Computed values

* AgPd7Sb2 in I4/mmm, #139: DFT (r2SCAN) optical reflectivity R at 450 nm 52 %, optical reflectivity R at 550 nm 56 %, optical reflectivity R at 633 nm 60 %, optical reflectivity R at 650 nm 60 %
* CsMn4O8 in C2/m: r2SCAN+U C46 -0.7 GPa
* Al3AuGe2Y3 in P-62m, #189: DFT (r2SCAN) Y 4d projected DOS at the Fermi level (states/eV per Y atom) 0.68, Au 5d projected DOS at the Fermi level (states/eV per Au atom) 0.20, Al 3p projected DOS at the Fermi level (states/eV per Al atom) 0.28, Ge 4s projected DOS at the Fermi level (states/eV per Ge atom) 0.043, Ge 4p projected DOS at the Fermi level (states/eV per Ge atom) 0.25
* C19H13BrO3S in P-1, O vacancy, site 2i at 0.23 0.6 0.38, in equilibrium with the phases into which the crystal would decompose: r2SCAN+rVV10 with HSE06 band edges (remark: Its formation energy is below zero at every Fermi level, so either the crystal takes up this defect in bulk, or a competing phase that would limit it isn't listed) defect formation enthalpy with the Fermi energy at midgap -0.20 eV
* sodium tetrafluoroferrate in P21/c, #14: r2SCAN+U enthalpy of formation -2.8 eV atom⁻¹
* potassium nitrite in Cm, #8: PBEsol+D3(BJ) calculated VBM–CBM gap 2.3 eV
* NaSe3YZn in P21/m, #11: r2SCAN+rVV10 energy above the convex hull 89 meV per atom, cohesive energy 4.06 eV atom⁻¹, mass per unit volume 4.47 g/cm³
* Ag3Sn4 in C2/m, #12: DFT (r2SCAN) electronic DOS at the Fermi energy 0.35 per eV per atom
* O3SrZn2 in Immm, #71: hybrid DFT (HSE06) valence-band Nv*K* at the HSE06 level 5.0, minimum effective mass of holes over all directions at the HSE06 level 0.44 m_e, largest eigenvalue of the HSE06 hole effective mass tensor 5.40 m_e, minimum same-k energy spacing between the topmost valence band and the next near the valence band maximum in HSE06 0.64 eV, assured HSE06 complexity factor for holes 5.0, assured DOS mass md* for holes from HSE06 3.23 m_e
* (110) CoGdSi2 surface in Cmcm, #63, Gd termination above Si: DFT (r2SCAN) work function φ 3.2 eV
* zinc cyanamide in I-42d, #122, -1% [110] uniaxial strain: DD-r2SCANH calculated Eg (direct) 6.536 eV
* GaIn2Pd5 in Pbam, #55: DFT (r2SCAN) optical reflectivity R at 450 nm 50 %, optical reflectivity R at 550 nm 56 %, optical reflectivity R at 633 nm 62 %, optical reflectivity R at 650 nm 63 %
* PbCd2F8 in I-42m: DFT (r2SCAN) cell volume per atom 14 Å³ per atom
* ω-Nb in P6/mmm: SCAN cell volume per atom 18 Å³ per atom; vs observed: Nb (Im-3m): volume 18.56 Å³/atom (diffraction)
* Sr2ScRuO6 in C2/m: hybrid DFT (HSE06) lattice parameter a 9.734 Å, b lattice parameter 5.621 Å, c lattice constant 5.659 Å, mass per unit volume 5.489 g/cm³, average distance from each atom to its closest neighbor 2.072 Å, cell angle beta (conventional cell) 125.4 degrees; vs observed: b = 5.627 Å (powder, combined neutron and synchrotron X-ray Rietveld refinement, on the paper's own axes)
* lithium hexafluorotitanate in P-31m, #162, shear strain of +1.12% between the [0001] and [1-100] directions: rev-vdW-DF2 total energy per atom referenced to zero strain 0.179 meV per atom, shear stress 0.494 GPa
* AuInTi in F-43m, #216: DFT (r2SCAN) average atomic basin volume of titanium from Bader analysis 12.1 Å³, average atomic basin volume of gold from Bader analysis 28.4 Å³, average atomic basin volume of indium from Bader analysis 21.6 Å³
* F6Fr2NaYb in Fm-3m, #225: DFT (r2SCAN) ⟨q_Bader⟩(Fr) 0.93 e, ⟨q_Bader⟩(Na) 0.91 e, ⟨q_Bader⟩(Yb) 2.29 e, ⟨q_Bader⟩(F) -0.84 e
* AgCaLaMg in P4mm, #99: DFT-PBEsol ρλ along the c-axis 41.09 10⁻¹⁶ Ω m²
* BaS5Sn2 in Pccn, #56: vdW-DF2 calculated direct gap Eg^dir 1.15 eV
* GeS2 in P42/nmc: r2SCAN+rVV10 and r2SCAN effective LO phonon energy ħω_LO 36 meV
* Al2Cl2SSe in Pm, #6: PET-OMAD-S+D3(BJ) (machine-learned potential) cell volume per atom 23 Å³ per atom
* Cs2MoSe4 in Pnma, #62: r2SCAN+rVV10 shifted to the HSE06 gap calculated absorption onset relative to the band gap 0.14 eV, direct absorption edge (α = 10 μm⁻¹) 2.18 eV, direct absorption coefficient at 589 nm 5.4 per μm, theoretical maximum power conversion efficiency of a 0.5 μm thick solar cell from direct absorption 22.0 %
* CsPdP2O7 in C2: DFT (r2SCAN) cesium 5p occupation number per atom 6.0, occupied Cs 5p band center relative to the valence band maximum -6.24 eV, palladium 4d occupation number per atom 8.2, occupied Pd 4d band center relative to the valence band maximum -2.73 eV, phosphorus 3p occupation number per atom 1.1, occupied P 3p band center relative to the valence band maximum -6.07 eV
* As2Cu3K3 in R-3m, #166: DFT (r2SCAN) potassium 3p occupation number per atom 6.0, occupied K 3p band center relative to the valence band maximum -14.56 eV, copper 3d occupation number per atom 9.8, occupied Cu 3d band center relative to the valence band maximum -1.99 eV, arsenic 4s occupation number per atom 1.7, occupied As 4s band center relative to the valence band maximum -10.21 eV
* NOTi3 in R3c, #161: DFT (r2SCAN) interband imaginary permittivity ε″ at 3 eV 16, interband imaginary permittivity ε″ at 5 eV 6.3
* antimony trifluoride in Cmcm, #63: EV93 average high-frequency dielectric constant 3.093, isotropically averaged refractive index n(λ → ∞) 1.759; vs observed: SbF3 (Ama2): refractive index 1.62 (at 589 nm, middle principal value)
* InP with an amorphous Ti0.6Si0.4O1.45N0.36 overlayer: DFT (r2SCAN) (remark: a learned potential made the glass; this method failed its lab check) density of the dielectric 2.805 g/cm³, optical dielectric constant of the insulator 3.745
* β-acetonitrile (C2H3N) in Cmc21, #36, at 3 GPa: PET-OMat-S+D3(BJ) (machine-learned potential) cell volume per atom 8 Å³ per atom; vs observed: C2H3N (Cmc21) at ambient pressure: volume 10.74 Å³/atom (206 K, diffraction)
* (001) baddeleyite-type scandium oxyfluoride surface, O termination above F: DFT (r2SCAN) height of occupied surface states above the valence-band maximum (VBM) 0.43 eV, isotropic surface stress f (tensile positive) 1.4 N/m
* Ti(10-10) grown on monoclinic ZrO2(110): r2SCAN+rVV10 shortest nearest-neighbour distance across the interface 2.06 Å, potential step due to the interface dipole 0.88 eV
* SrPt2Al3 in C2/m: DFT (r2SCAN) Sr 4d projected DOS at the Fermi level (states/eV per Sr atom) 0.50, Pt 5d projected DOS at the Fermi level (states/eV per Pt atom) 0.19, Al 3p projected DOS at the Fermi level (states/eV per Al atom) 0.39